Calculated properties

With DFT (r2SCAN), we obtain for TiVCP (space group P-3m1) an imaginary part of the interband dielectric function at 0.5 eV of 62, an imaginary part of the interband dielectric function at 0.75 eV of 53, an imaginary part of the interband dielectric function at 1 eV of 42, an imaginary part of the interband dielectric function at 1.25 eV of 35, an imaginary part of the interband dielectric function at 1.5 eV of 29 and an imaginary part of the interband dielectric function at 2 eV of 19.
With DFT (r2SCAN), we obtain for AlGa5 (space group I4/mcm, no. 140) an unscreened intraband plasma energy of 8.43 eV, a smallest eigenvalue of the unscreened plasma frequency tensor of 7.65 eV, an energy of the lowest-lying plasmon of 13.83 eV, a −ε1/ε2 at 633 nm of 1.8, a solar absorptance of an opaque sample of 12 % and a daylight transmittance of a 10 nm film of 9 %.
Calculations on an O4Y2Zn(311) slab (space group C2/m, no. 12) (outermost layer ZnO (out of O4Y2Zn), subsurface Y2O3 (out of O4Y2Zn) and O4Y2Zn, from the bulk band edges) with DFT (r2SCAN) yield a surface IP of 5.93 eV.
With DFT (r2SCAN), we obtain for langasite-type Ba3Ga2Ge4O14 an E_above_hull of 14 meV per atom, a cohesive energy of 5.24 eV/atom and a density ρ of 5.50 g/cm³.
Calculations on cubic Heusler GaMn3 ((111) biaxial strain, ε = +3%) with DFT (r2SCAN) yield a magnetic moment per atom of 0.96 μB per atom. Measurements on GaMn3 (cubic D0_3, Fm-3m) find a saturation moment per atom of 0.133 μB (film, 300 K, on V-buffered MgO, possible atomic disorder).
With DFT-PBEsol, we obtain for Rb2PtI6 (space group Fm-3m) a volume per atom of 38.3 A^3/atom. In the lab, it shows a volume of 39.20 Å³/atom (diffraction).
Calculations on the O self-interstitial in post-perovskite GeMgO3 (space group Cmcm, no. 63) with hybrid DFT (HSE06) yield a donor level (0/+) above Ev of 1.19 eV, a donor level (0/+) below Ec of 3.54 eV, a transition level (2−/0) above Ev of 4.24 eV and a transition level (2−/0) below Ec of 0.49 eV.
Calculations on VMnRu2 (space group P4/mmm) with DFT (r2SCAN) yield a μ0M of 0.84 T and a Fermi-level spin polarization of 46 %.
With hybrid DFT (HSE06), we obtain for MgPbTe4Zn2 (space group Amm2, no. 38) a computed E_gap of 0.90 eV.
With MS2, we obtain for Cu2HgS2SbSe2 (space group Fmm2, no. 42) (SL with (m, n) = (1, 1)) (remark: doubtful: it includes the strain energy of another functional's geometry) an E_f of -0.09 eV/atom.
Calculations on Cl6PbSn2 (space group P2_1/c, no. 14) with r2SCAN+rVV10 yield an E_f of -1.27 eV/atom.
With hybrid DFT (HSE06), we obtain for Cs2PO4 (space group P21/m) a computed direct gap Eg^dir of 1.30 eV.
Calculations on Ag3Ca3Pd2 (space group P-62m, no. 189) with DFT (r2SCAN) yield a ratio of absorption cross-section to particle volume for a small sphere suspended in water at wavelengths of 400 to 700 nm of 33 μm²/μm³ and a ratio of absorption cross-section to particle volume for a small sphere suspended in water at wavelengths of 700 to 1350 nm of 7.2 μm²/μm³.
Calculations on the N 1s core level of Lu2(CN2)3 (space group R-3c) with hybrid DFT (HSE06) yield a binding energy with respect to the top of the valence band of 395.22 eV.
Calculations on I10PtSc6 (space group P-1, no. 2) with r2SCAN+rVV10 yield a shortest Pt–Sc bond length of 2.56 angstrom and a shortest Sc–I bond length of 2.87 angstrom.
With r2SCAN+rVV10, we obtain for InSe on MoTe2 an adhesion energy of 14.1 meV/Å², an interlayer spacing of 3.73 angstrom and an interface dipole energy of 0.0853 eV.
With DFT (r2SCAN), we obtain for a Cu2GaInO4(10-10) slab (space group P-3m1, no. 164) (outermost layer CuO2, subsurface InGa) a surface formation energy of 0.66 J/m².
Calculations on Ag4F3O (space group C2/m, no. 12) with DFT (r2SCAN) yield a volume per atom of 14.0 A^3/atom.
Calculations on a B4MoY(100) slab (space group Pbam, no. 55) (outermost layer B (out of YMoB), subsurface B, YMo (out of YMoB), B, B, B, B, YMoB, B, B, YMoB and B) with DFT (r2SCAN) yield a work function φ of 4.30 eV.
Calculations on B2Cu2SSe3 (space group C2, no. 5) with DFT (r2SCAN) (remark: signs depend on the cell's orientation) yield an electronic contribution to the Pockels coefficient r63 of -0.51 pm/V, an electronic contribution to the Pockels coefficient r12 of 0.54 pm/V, an electronic contribution to the Pockels coefficient r61 of 0.50 pm/V, an electronic contribution to the Pockels coefficient r52 of -0.52 pm/V, an electronic contribution to the Pockels coefficient r32 of -0.50 pm/V and an electronic contribution to the Pockels coefficient r43 of -0.50 pm/V.
Calculations on BaC2O6Zn (space group R-3, no. 148) with DFT (r2SCAN) yield an E_above_hull of 25 meV per atom, a cohesive energy of 5.56 eV/atom and a density ρ of 4.32 g/cm³.
Calculations on Ba2O6VY (space group Fm-3m, no. 225) with DFT (r2SCAN) yield a phonon contribution to the Helmholtz free energy (T = 50 K) of 53 meV per atom, a phonon contribution to the Helmholtz free energy (T = 100 K) of 50 meV per atom, a phonon contribution to the Helmholtz free energy (T = 200 K) of 38 meV per atom, a phonon contribution to the Helmholtz free energy (T = 298 K) of 16 meV per atom, a phonon contribution to the Helmholtz free energy (T = 600 K) of -88 meV per atom and a phonon contribution to the Helmholtz free energy (T = 1000 K) of -283 meV per atom.
Calculations on F6MgSnZn (space group P312, no. 149) with DFT (r2SCAN) (remark: signs depend on the cell's orientation) yield a frequency-doubling coefficient d22 of 0.09 pm/V.
Calculations on CrB-type PtTh with DFT (r2SCAN) yield a real permittivity ε′ at 633 nm of -4.4 and an imaginary part of the dielectric function at 633 nm of 15.